DFT results

Within r²SCAN, Sn7Mg12Sr2 (space group No. 147) is found to have a volume of 25.8 Å³ per atom. BiLuO2 (space group No. 166) (uniaxial strain ∥ [0001]: +1.5%) was studied in SevenNet-l3i5 (machine-learned potential), where its volume equals 17.6 Å³ per atom. Ni2Y2O7 (space group No. 227) was studied in r2SCAN+U, where its volume equals 10.7 Å³ per atom. In2AlSbAs2 (space group P-3m1) was studied in BEEF-vdW, where its volume equals 24.3 Å³ per atom. Within r²SCAN, copper germanide (space group No. 221) is found to have a volume of 12.4 Å³ per atom. Within PBE0, lanthanum oxytelluride (space group No. 139) is found to have a volume of 22.3 Å³ per atom. When it is measured, the volume is 22.26 Å³/atom (diffraction). Within vdW-DF2, hexagonal zinc sulphide (biaxially strained by -1% in the (10-10) plane) is found to have a volume of 21.4 Å³ per atom. As measured, unstrained ZnS (P63mc) has a volume of 19.81 Å³/atom (diffraction). Pt4Ta3 (space group No. 139) was studied in PET-OMAD-S (machine-learned potential), where its volume equals 16.2 Å³ per atom. Zn3SrS4 (space group No. 123) was studied in r2SCAN+D3(BJ), where its volume equals 19.3 Å³ per atom. ZnSn2PbTe4 (space group No. 25) was studied in r²SCAN, where its volume equals 32.0 Å³ per atom. Within MACE-MPA-0 (machine-learned potential), CoNb5 (space group No. 10) is found to have a volume of 16.9 Å³ per atom. Ni5Co (space group No. 38) was studied in EAM (force field), where its volume equals 11.0 Å³ per atom.